{"formula": "CaY2O4", "sg": "Cmcm", "xc": "GGA-PBEsol", "lowest optical phonon at the zone centre (negative if imaginary) [cm⁻¹]": 31.28, "mean lattice thermal conductivity at 300 K [W/(m K)]": 4.735, "mean lattice thermal conductivity at 300 K with a single isotope of each element [W/(m K)]": 4.743}
{"formula": "GaIr₃Sc₂", "sg": "P-3m1", "xc": "r²SCAN", "field gradient Vzz (Ga) [×10²¹ V/m²]": -0.40, "field gradient's asymmetry (Ga)": 0.00, "quadrupole coupling size (Ga) [MHz]": 1.64, "highest NQR line (Ga) [MHz]": 0.821}
{"formula": "CaFe₂O₇B₂", "sg": "R32", "xc": "r2SCAN+SOC", "magnetic anisotropy constant [MJ/m³]": -0.39, "magnetic anisotropy energy [meV per magnetic atom]": -0.21}
{"formula": "cobalt(0001) contact to 1L platinum disulfide", "xc": "r2SCAN+rVV10", "unrelaxed work of separation [J/m²]": 1.637, "spacing [Å]": 2.074, "work function of the contact [eV]": 5.180, "change of vacuum level on adding the sheet [eV]": 0.137}
{"formula": "Pd₄Se₃S₅", "sg": "P3m1", "xc": "HSE03", "calculated band gap [eV]": 0.00}
{"formula": "InRh₃Mg₂", "sg": "Cmmm", "case": "-2.25% uniaxial strain along [100], other dimensions held", "xc": "PET-OMat-S (machine-learned potential)", "lowest optical phonon at the zone centre (negative if imaginary) [cm⁻¹]": 80.24}
{"formula": "RhFeF₆", "sg": "R-3", "xc": "r2SCAN+U", "volume [Å³ per atom]": 12.1}
{"formula": "Ta2Ru2SbAs", "sg": "Pm", "xc": "r²SCAN", "bulk over shear modulus": 2.63, "longitudinal sound speed [km/s]": 5.11, "transverse sound speed [km/s]": 2.57, "mean sound speed [km/s]": 2.88, "Debye temperature [K]": 324, "minimum lattice thermal conductivity [W/(m K)]": 0.82}
{"formula": "GaAl₂Cu₃Se₆", "sg": "C2", "xc": "PET-OMat-S+D3(BJ) (machine-learned potential)", "formation energy [eV per atom]": -0.43}
{"formula": "Nb₂Mg₄O₉", "sg": "P-3c1", "xc": "r²SCAN", "formation energy [eV per atom]": -3.00, "expt.": "formation enthalpy = -4424 kJ/mol (powder, DSC heat of reaction of MgO with Nb2O5)"}
{"formula": "Sb₄Te₃Se₃", "sg": "Cm", "xc": "HSE06+SOC", "undoped conductivity over relaxation time (third, 300 K) [×10¹⁸ per Ω m s]": 0.12, "undoped conductivity over relaxation time (third, 600 K) [×10¹⁸ per Ω m s]": 0.38, "undoped conductivity over relaxation time (third, 900 K) [×10¹⁸ per Ω m s]": 0.83}
{"formula": "YRbCs₂Cl₆", "sg": "Pmmn", "xc": "r2SCAN+rVV10", "mean Bader charge (Cs) [e]": 0.89, "mean Bader charge (Rb) [e]": 0.86, "mean Bader charge (Y) [e]": 2.17, "mean Bader charge (Cl) [e]": -0.80}
{"formula": "orthorhombic platinum monogermanide (011)/trigonal titanium disulfide (0001) Schottky contact", "xc": "r2SCAN+rVV10 with HSE06 band edges", "remark": "this method failed a lab check: a barrier's change between two metals on one substrate", "electron barrier [eV]": 0.25, "hole barrier [eV]": 0.36}
{"formula": "CuCoAlSe4", "sg": "P4122", "xc": "r²SCAN", "bulk modulus [GPa]": 88}
{"formula": "La3RhCu", "sg": "P21/c", "xc": "r²SCAN", "plasma frequency [eV]": 1.77, "rms Fermi velocity [×10⁵ m/s]": 2.05, "resistivity times mean free path [×10⁻¹⁶ Ω m²]": 34.6, "lowest plasma frequency [eV]": 1.59, "highest plasma frequency [eV]": 1.88, "resistivity times mean free path along best axis [×10⁻¹⁶ Ω m²]": 31.5}
{"formula": "AgLaSb", "sg": "P6₃/mmc", "xc": "r2SCAN+rVV10", "plasma frequency [eV]": 0.94, "rms Fermi velocity [×10⁵ m/s]": 3.24, "resistivity times mean free path [×10⁻¹⁶ Ω m²]": 196, "lowest plasma frequency [eV]": 0.90, "highest plasma frequency [eV]": 0.96, "resistivity times mean free path along best axis [×10⁻¹⁶ Ω m²]": 195}
{"formula": "V₃Ba₂F₁₂", "sg": "P-1", "xc": "r2SCAN+U", "magnetisation [T]": 0.35}
{"formula": "AlGaAg₂", "sg": "C2/c", "xc": "r²SCAN", "remark": "metallic, and in good metals electrons carry most of the heat", "bulk over shear modulus": 2.52, "longitudinal sound speed [km/s]": 4.26, "transverse sound speed [km/s]": 2.17, "mean sound speed [km/s]": 2.43, "Debye temperature [K]": 283, "minimum lattice thermal conductivity [W/(m K)]": 0.73}
{"formula": "Co3Sn2S2", "sg": "R-3m", "xc": "r²SCAN", "rms displacement at 298 K (Co, c) [Å]": 0.079, "rms displacement at 298 K (Co, perpendicular to c) [Å]": 0.076, "rms displacement at 298 K (Sn, c) [Å]": 0.089, "rms displacement at 298 K (Sn, perpendicular to c) [Å]": 0.078, "rms displacement at 298 K (S, c) [Å]": 0.062, "rms displacement at 298 K (S, perpendicular to c) [Å]": 0.074}
{"formula": "PtIn5", "sg": "I4/mcm", "xc": "r²SCAN", "states at Fermi level with spin-orbit coupling [per eV per atom]": 0.18}
{"formula": "InMgKBr₆", "sg": "P-31c", "xc": "r2SCAN+rVV10", "electron effective mass [electron masses]": 0.85}
{"formula": "Cd₄Se₃S", "sg": "Pmn2₁", "case": "N_S", "xc": "r2SCAN+rVV10 with HSE06 band edges", "remark": "further charges may be stable", "unpaired electrons (charge 0)": 1, "unpaired electrons (charge -1)": 0.00}
{"formula": "Al₂Ir₂NiCrV₂", "sg": "P-4m2", "xc": "r2SCAN+SOC", "orbital moments (spins along c, Cr) [μB]": 0.029, "orbital moments (spins along a, Cr) [μB]": 0.009}
{"formula": "MgGeF₆", "sg": "R-3", "xc": "r2SCAN shifted to the HSE06 gap", "refractive index at long wavelengths": 1.40, "electronic permittivity": 1.96, "refractive index at 589 nm": 1.40, "birefringence at long wavelengths": 0.001, "birefringence at 589 nm": 0.001, "Abbe number": 120}
{"formula": "kesterite CZTS(100) with a CsCl-type PrHg(100) overlayer", "xc": "r2SCAN+rVV10", "remark": "this method failed a lab check: work of separation", "work of separation [J/m²]": 3.11}
{"formula": "a-Al₀.₃₉Hf₀.₂₅Sr₀.₂₁Y₀.₁₅Ox", "xc": "r2SCAN+rVV10", "remark": "a learned potential made the glass", "density [g/cm³]": 5.47}
{"formula": "ilmenite-type ZnSiO₃", "sg": "R-3", "case": "+2% biaxial strain in the (10-10) plane, other dimensions held", "xc": "HSE", "calculated band gap [eV]": 5.38}
{"formula": "PtBaF", "sg": "R-3m", "xc": "r²SCAN", "mean phonon frequency (Ba) [cm-1]": 94, "mean phonon frequency (Pt) [cm-1]": 118, "mean phonon frequency (F) [cm-1]": 195}
{"formula": "PtCu₂Ho₂Ba₃O₁₀", "sg": "C2/m", "case": "at 600 K", "xc": "r²SCAN", "cubic forces at classical thermal displacements percent of harmonic": 22, "four phonon percent of heat carrying phonons scattering": 12, "tunnelling percent of conductivity": 22}
{"formula": "Bi₅Sn₂Ba₄", "sg": "P2/m", "xc": "r2SCAN+rVV10", "states at the Fermi level per eV per atom of its element (Ba 5d)": 0.27, "states at the Fermi level per eV per atom of its element (Sn 5s)": 0.076, "states at the Fermi level per eV per atom of its element (Sn 5p)": 0.42, "states at the Fermi level per eV per atom of its element (Bi 6s)": 0.038, "states at the Fermi level per eV per atom of its element (Bi 6p)": 0.52}
{"formula": "CaTe", "sg": "P6₃/mmc", "xc": "r²SCAN", "magnetic moment [μB per atom]": 0.00}
{"formula": "AgLaBaTeSe₂", "sg": "Cmcm", "xc": "HSE", "electronic permittivity": 6.28, "refractive index": 2.51, "birefringence": 0.176, "reflectance below the gap": 0.184, "electronic polarisability [Å³ per formula unit]": 28.6}